With DFT-PBEsol, we obtain for BaNaP in P-62m (remark: without LO-TO splitting) a highest zone-center phonon frequency of 208 cm-1.

Measurements on In (I4/mmm) find a quadrupole coupling of 45.24 MHz (for In, for ¹¹⁵In, at 4.2 K, by nuclear quadrupole resonance, on a polycrystal). Calculations on In in I4/mmm with DFT-r2SCAN yield a field gradient Vzz (In) of 1.54 ×10²¹ V/m², a field gradient's asymmetry (In) of 0.00, a quadrupole coupling size (In) of 28.8 MHz and a highest NQR line (In) of 4.80 MHz.

With r²SCAN+rVV10, we obtain for C₁₂H₁₂N₂O₂S₂ in P-1 an electrons per atom (filled shells, N 2p) of 3.5, a band centre from the valence band top (filled shells, N 2p) of -4.51 eV, an electrons per atom (filled shells, S 3p) of 3.9 and a band centre from the valence band top (filled shells, S 3p) of -3.47 eV.

Calculations on Si(100) with a RbErS₂(10-11) overlayer, fit 2 with r²SCAN+rVV10 with HSE06 band edges (remark: 4f levels left out) yield a valence offset (film less substrate) of -1.77 eV and a conduction offset (film less substrate) of 0.278 eV.

With DFT-PBEsol, we obtain for PtFe₄Cr in F-43m (remark: doubtful) a formation energy of -0.04 eV/atom.

Calculations on NaCrSe₂O₈ in C2/m with DFT-r2SCAN yield an electron mass (along b) of 1.1 m_e and an electron mass (along a) of 2.8 m_e.

Calculations on Ti4SbN2S in P-6m2 with DFT-r2SCAN yield a quadrupole coupling size (N) of 0.123 MHz, a highest NQR line (N) of 0.092 MHz, a field gradient Vzz (S) of 2.81 ×10²¹ V/m², a field gradient's asymmetry (S) of 0.00, a quadrupole coupling size (S) of 4.71 MHz and a highest NQR line (S) of 2.36 MHz.

Calculations on Ni₆Ca₃As₅ in Pmmn with DFT-r2SCAN yield a states at the Fermi level per eV per atom of its element (Ca 3d) of 0.32, a states at the Fermi level per eV per atom of its element (Ni 3d) of 0.84, a states at the Fermi level per eV per atom of its element (As 4s) of 0.030 and a states at the Fermi level per eV per atom of its element (As 4p) of 0.49.

Calculations on monolayer W₀.₇₅Mo₀.₂₅Te₂ stacked on monolayer MoSe₂ with r²SCAN+rVV10 with HSE06 band edges yield an electron barrier from the lower sheet into the upper of 0.155 eV.

Calculations on RuGdO₄ in P-1 with DFT-r2SCAN yield a shear modulus of 68.7 GPa, a Young's modulus of 181 GPa, a Poisson ratio of 0.32, a density of 7.27 g/cm³, a hydrostatic bulk modulus of 160 GPa and a universal anisotropy index of 0.91.

With r²SCAN+rVV10, we obtain for ZrPdBaSe₃ in P2₁/m a field gradient Vzz (Ba) of -5.83 ×10²¹ V/m², a field gradient's asymmetry (Ba) of 0.21, a quadrupole coupling size (Ba) of 33.3 MHz, a highest NQR line (Ba) of 16.8 MHz, a field gradient Vzz (Zr) of -5.08 ×10²¹ V/m² and a field gradient's asymmetry (Zr) of 0.61.

Calculations on C28H34 in P-1 with r²SCAN+rVV10 yield a formation energy of -0.08 eV/atom.

Calculations on Ga₅Y₃O₁₂ in Ia-3d with DFT-r2SCAN yield a mean Bader charge (Y) of 2.28 e, a mean Bader charge (Ga) of 1.95 e and a mean Bader charge (O) of -1.38 e.

Calculations on AlB2-type YB2 in P6/mmm with DFT-r2SCAN yield a width of hyperbolic range of 0.00 eV and a mean interband ε2 from 800 to 2500 nm of 1.2.

Calculations on LaP5O14 in Pmna with DFT-r2SCAN yield a formation energy of -2.54 eV/atom.

Calculations on Ba₆P₂N in P2₁/c with r²SCAN+rVV10 yield an elastic constant (C11) of 40.6 GPa, an elastic constant (C12) of 15.1 GPa, an elastic constant (C13) of 16.6 GPa, an elastic constant (C22) of 55.7 GPa, an elastic constant (C23) of 22.5 GPa and an elastic constant (C33) of 33.7 GPa.